First-principles data

CdIn2SnP4 (space group No. 121)
functional: r²SCAN+rVV10
D_calc: 4.79 g/cm³
formation energy ΔEcp relative to the most competing phases: 0 meV/atom
crystal binding energy relative to isolated atoms: 3.29 eV atom⁻¹

full-Heusler VCo2Si
functional: PBEsol
D_calc: 7.436 g/cm³
mean NN distance: 2.426 Å
cell parameter a: 5.603 Å
avg. NN distance at the Si site (8 neighbors): 2.426 Å
experiment: a = 5.659 Å

TiSe3 (space group No. 11)
functional: r²SCAN+rVV10
D_calc: 5.44 g/cm³
formation energy ΔEcp relative to the most competing phases: 11 meV/atom
crystal binding energy relative to isolated atoms: 4.22 eV atom⁻¹

amorphous Sb–Se–S (31 at.% Sb, 56 at.% Se and 13 at.% S)
functional: r²SCAN+rVV10
remark: a learned potential made the glass
material density: 4.88 g/cm³

Nb3GaC (space group No. 63)
functional: r2SCAN
D_calc: 8.05 g/cm³
formation energy ΔEcp relative to the most competing phases: -26 meV/atom
crystal binding energy relative to isolated atoms: 6.53 eV atom⁻¹
density of states at the Fermi level: 0.46 per eV per atom

amorphous HfAlON (19.2 at.% Hf, 18.5 at.% Al, 54.9 at.% O and 7.5 at.% N)
functional: r²SCAN+rVV10
remark: a learned potential made the glass
material density: 7.14 g/cm³

Zr4Co5Ag3Sn4 (space group No. 215)
functional: r2SCAN
D_calc: 8.915 g/cm³
mean NN distance: 2.760 Å
cell parameter a: 6.476 Å
avg. NN distance at the Co site (8 neighbors): 2.790 Å

TiTcO4 (space group C2/m)
functional: r2SCAN
D_calc: 5.45 g/cm³
formation energy ΔEcp relative to the most competing phases: 10 meV/atom
crystal binding energy relative to isolated atoms: 6.20 eV atom⁻¹

LaPd2VO6 (space group No. 133)
functional: r2SCAN
D_calc: 6.45 g/cm³
formation energy ΔEcp relative to the most competing phases: 193 meV/atom
crystal binding energy relative to isolated atoms: 5.40 eV atom⁻¹

AgZn3GaS5 (space group No. 20)
functional: r²SCAN+rVV10
D_calc: 4.42 g/cm³
formation energy ΔEcp relative to the most competing phases: 14 meV/atom
crystal binding energy relative to isolated atoms: 3.48 eV atom⁻¹

BiSbTeSe2 (space group R3m)
functional: r²SCAN+rVV10
D_calc: 6.80 g/cm³
formation energy ΔEcp relative to the most competing phases: -2 meV/atom
crystal binding energy relative to isolated atoms: 2.95 eV atom⁻¹

CaMg15O16 (space group Pmma)
functional: HSE06
D_calc: 3.58 g/cm³
formation energy ΔEcp relative to the most competing phases: 31 meV/atom

amorphous In14Sn8Se78
functional: r²SCAN+rVV10
remark: a learned potential made the glass
material density: 4.95 g/cm³

amorphous Ga30As6Te64
functional: r²SCAN+rVV10
remark: a learned potential made the glass
material density: 5.38 g/cm³

Ba3In2WO9 (space group No. 164)
functional: r²SCAN+rVV10
D_calc: 7.50 g/cm³
formation energy ΔEcp relative to the most competing phases: 8 meV/atom
crystal binding energy relative to isolated atoms: 5.75 eV atom⁻¹

Mg2Sc2Te5 (space group No. 8)
functional: r2SCAN
D_calc: 4.83 g/cm³
formation energy ΔEcp relative to the most competing phases: 30 meV/atom
crystal binding energy relative to isolated atoms: 3.78 eV atom⁻¹

La36CrMo5O72 (space group No. 2)
functional: r2SCAN
D_calc: 6.11 g/cm³
formation energy ΔEcp relative to the most competing phases: 29 meV/atom
crystal binding energy relative to isolated atoms: 6.72 eV atom⁻¹

Ag6CrCl12 (space group No. 148)
functional: r2SCAN
D_calc: 4.21 g/cm³
formation energy ΔEcp relative to the most competing phases: 26 meV/atom
crystal binding energy relative to isolated atoms: 2.66 eV atom⁻¹
density of states at the Fermi level: 0.38 per eV per atom

MoNi2ZnP3 (space group R3m)
functional: r²SCAN+rVV10
D_calc: 6.57 g/cm³
formation energy ΔEcp relative to the most competing phases: 136 meV/atom
crystal binding energy relative to isolated atoms: 4.41 eV atom⁻¹
density of states at the Fermi level: 0.35 per eV per atom

GePoO4 (space group I41/a)
functional: r2SCAN
D_calc: 8.10 g/cm³
formation energy ΔEcp relative to the most competing phases: 13 meV/atom
crystal binding energy relative to isolated atoms: 4.35 eV atom⁻¹

Ga2S3 (space group No. 166)
functional: rev-vdW-DF2
D_calc: 4.11 g/cm³
formation energy ΔEcp relative to the most competing phases: 121 meV/atom
experiment: Ga2S3 (Cc): density = 3.65 g/cm³ (298 K)

VGa (space group P4/mmm)
functional: r2SCAN
D_calc: 6.98 g/cm³

Ti3C2 MXene (space group No. 194)
functional: r2SCAN
D_calc: 4.53 g/cm³
formation energy ΔEcp relative to the most competing phases: 89 meV/atom
crystal binding energy relative to isolated atoms: 6.67 eV atom⁻¹
density of states at the Fermi level: 0.27 per eV per atom

Fe2BP (space group No. 4), no spin
functional: r2SCAN
D_calc: 6.91 g/cm³
crystal binding energy relative to isolated atoms: 4.75 eV atom⁻¹

Fr2MoAuI6 (space group No. 225)
functional: HSE06
D_calc: 6.167 g/cm³
mean NN distance: 3.118 Å
cell parameter a: 11.73 Å
avg. NN distance at the Au site (6 neighbors): 3.033 Å

Li4Sn3V5O16 (space group No. 1)
functional: r2SCAN
D_calc: 4.94 g/cm³
formation energy ΔEcp relative to the most competing phases: 87 meV/atom
crystal binding energy relative to isolated atoms: 5.31 eV atom⁻¹

Ti4SiC3 MAX phase
functional: r2SCAN
D_calc: 4.59 g/cm³
formation energy ΔEcp relative to the most competing phases: -2 meV/atom
crystal binding energy relative to isolated atoms: 6.72 eV atom⁻¹
density of states at the Fermi level: 0.35 per eV per atom
experiment: density = 4.59 g/cm³ (theoretical density from lattice parameters)

ZnB4Sb3 (space group P1)
functional: r²SCAN+rVV10
D_calc: 5.46 g/cm³
formation energy ΔEcp relative to the most competing phases: 119 meV/atom
crystal binding energy relative to isolated atoms: 4.31 eV atom⁻¹
density of states at the Fermi level: 0.17 per eV per atom

VNi27Si26 (space group No. 221), no spin
functional: r2SCAN
D_calc: 6.61 g/cm³
crystal binding energy relative to isolated atoms: 4.92 eV atom⁻¹
density of states at the Fermi level: 0.316 per eV per atom

Rh2CoAl2 (space group I4/mmm)
functional: r2SCAN
D_calc: 7.814 g/cm³
mean NN distance: 2.536 Å
cell parameter a: 3.136 Å
lattice constant c: 13.77 Å
avg. NN distance at the Rh site (14 neighbors): 2.780 Å

NiIrO3 (space group No. 2)
functional: r²SCAN+U
D_calc: 9.53 g/cm³

tetragonal spinel Zn2GeO4
functional: r2SCAN
D_calc: 6.11 g/cm³
formation energy ΔEcp relative to the most competing phases: -29 meV/atom
crystal binding energy relative to isolated atoms: 4.35 eV atom⁻¹
experiment: Zn2GeO4 (hexagonal, R-3): density = 4.82 g/cm³